Crystal  Symmetry  System  Functional  Remark  Result  lab value
Ba7Mg2Au2  Cmmm  -  DFT (r2SCAN)  -  total spin magnetic moment with spin-orbit coupling 0.16 μB per formula unit  -
NpCaNaCl6  P-31c  -  hybrid DFT (HSE06)  -  calculated lowest direct bandgap 3.96 eV  -
SnSrF6  Fm-3m  -  DFT (r2SCAN)  -  bulk modulus B 52 GPa  -
Nb3NaO6  Immm  (1 0 1) surface  DFT (r2SCAN)  -  E_vac − EF 3.6 eV  -
SrPb2S3  Immm  on the lattice of Ba2SrS3  DD-PBE0  -  calculated band-gap energy 2.3 eV  -
GaLa2N3  C2/c  (0 0 1) surface, 11.9 Å film  HISS  -  calculated band-gap energy 3.0 eV  -
NbCsB2O6  Pmn21  (1 1 0) surface, B termination above 2 O  DFT (r2SCAN)  -  outward relaxation of surface B atoms relative to the slab center -0.05 Å  -
ScTeH  P-6m2  -  DFT (PBEsol)  -  hole conductivity effective mass (directional harmonic mean) 0.082 m_0; Hill shear modulus 64.67 GPa; aggregate Young's modulus Y (VRH) 154.9 GPa; elastic constant C11 159.0 GPa; elastic constant C12 43.78 GPa  -
FeSi15H14  P1  -  hybrid DFT (HSE06)  -  calculated lowest direct bandgap 2.05 eV  -
C9H16B9NO  P-1  -  r²SCAN+rVV10 shifted to the HSE06 gap  -  direct absorption onset at α = 1 μm⁻¹ 3.86 eV; calculated blueshift of the absorption onset from the bandgap 0.02 eV; direct absorption onset at α = 10 μm⁻¹ 4.50 eV; direct absorption coefficient at 589 nm 0.00 per μm; photovoltaic efficiency limit of a 0.5 μm film from direct optical transitions 0.1 %  -
InRh2Mg3  Cmmm  -  DFT (r2SCAN)  -  C11 168 GPa; C12 22.6 GPa; C13 69.1 GPa; C22 179 GPa; C23 88.8 GPa; C33 147 GPa  -
W2BaTeO9  P21  -  hybrid DFT (HSE06)  -  high-frequency dielectric constant 3.95; index of refraction 1.99; refractive index anisotropy (Δn) 0.102; below-bandgap Fresnel reflectance 0.109; αel 21.8 Å³ per formula unit  -
Ge3Te2Se  Cm  -  r²SCAN+rVV10  -  mass per unit volume 5.94 g/cm^3; cohesive energy 3.40 eV/atom  -
CrMn3S6  R-3  at 300 K  DFT (r2SCAN)  metallic, and in good metals electrons carry most of the heat; the lattice part leaves out scattering by electrons, so may be too high  phononic part of the thermal conductivity for heat flow along the crystallographic a axis 2.5 W m-1 K-1; LTC along the b-axis 2.5 W m-1 K-1; phonon thermal conductivity parallel to c 2.3 W m-1 K-1  -
Zn6Au4La  P-6m2  -  DFT (r2SCAN)  -  lightness in the CIE L*a*b* color space 87; CIE 1976 a* coordinate 1; CIELAB b* 9; CIELAB chroma C* 9  -
VZn2O4  P4122  -  r²SCAN+U  -  ⟨μ_spin(V)⟩ including induced moments 1 μB  -
MnWO4  C2/c  -  hybrid DFT (HSE06)  -  calculated lowest direct bandgap 3.48 eV; bandgap calculated with spin–orbit coupling (SOC) 3.31 eV  -
NbTa2  I4/mmm  (1 0 0) surface, 8.2 Å film  HISS+SOC  -  D(E) averaged from about 0.2 eV below to about 0.2 eV above EF 0.654 states/eV per atom  -
MnHg2CsI8  P-1  -  r²SCAN+U+rVV10  -  electronic density of states at the Fermi level N(EF) 0.55 per eV per atom  -
NpEuO4  C2/c  -  r²SCAN+U  -  Eu magnetic moment 5.98 μB; Np magnetic moment 1.77 μB  -
IrSbS  Pca21  -  DFT (r2SCAN)  -  pressure coefficient dω/dp of the highest optical phonon 3.0 cm-1/GPa; Grüneisen constant of the highest-frequency vibration 1.25; lowest mode Grüneisen constant from 50 cm-1 upwards 0.8; bulk modulus B 153 GPa  -
GaInLu2N4  Amm2  -  r²SCAN+D3(BJ)-ATM  -  ΔHf -1.0 eV/atom  -
LaRhCu  P-6m2  -  DFT (r2SCAN)  -  reflectivity for light of wavelength 450 nm 53 %; reflectivity for light of wavelength 550 nm 58 %; reflectivity for light of wavelength 633 nm 57 %; reflectivity for light of wavelength 650 nm 57 %  -
VTaSiC3  P3m1  -  DFT (LDA)  -  D(E) averaged from about 0.2 eV below to about 0.2 eV above EF 0.569 states/eV per atom  -
Sc2Te0.312Se2.688  Fddd  substitutionally disordered alloy  hybrid DFT (HSE06)  -  bandgap calculated with spin–orbit coupling (SOC) 1.06 eV; calculated lowest direct bandgap 1.23 eV; calculated bandgap bowing coefficient b 0.79 eV; optical bowing coefficient including spin–orbit interaction 0.92 eV  -
C13H32Br2N2O2  P1  -  r²SCAN+rVV10  -  average C Bader charge 0.14 e; average H Bader charge 0.13 e; average O Bader charge -1.25 e; average N Bader charge -1.01 e; average Br Bader charge -0.75 e  -
α-GeTe  R3m  -  DFT (LDA)  -  average volume per atom 26 Å3/atom  GeTe (Fm-3m): volume 26.81 Å³/atom (diffraction)
Pu2AcCs3S6  C2/m  -  r²SCAN+rVV10  -  Pu 5f electron count per atom (filled states) 5.3; barycentre of the filled part of the Pu 5f band referenced to the valence band edge Ev -0.62 eV; S 3p electron count per atom (filled states) 4.8; barycentre of the filled part of the S 3p band referenced to the valence band edge Ev -2.56 eV  -
Cr5Ir  P4/mmm  -3% biaxial strain in the (001) plane  DFT (PBEsol)  -  average volume per atom 11 Å3/atom  -
ZrSr4N4  P-1  at 300 K  DFT (r2SCAN)  -  κL 3.0 W m-1 K-1; lattice thermal conductivity κ_pure of isotopically pure material 3.0 W m-1 K-1; lattice thermal conductivity of a polycrystal with 100 nm grains 2.1 W m-1 K-1; lattice component of thermal diffusivity 1.7 mm²/s; CV per unit volume 1.81 MJ/(m³ K); heat-capacity-weighted anharmonic phonon linewidth as a percentage of frequency 3.0  -
InYBa2Te5  Cmc21  -  hybrid DFT (HSE06)  -  net magnetization 0.0 μB per atom  -
AlPtW4MoTi  Pm  -  MACE-MPA-0 (machine-learned potential)  -  ΔHf -0.2 eV/atom  -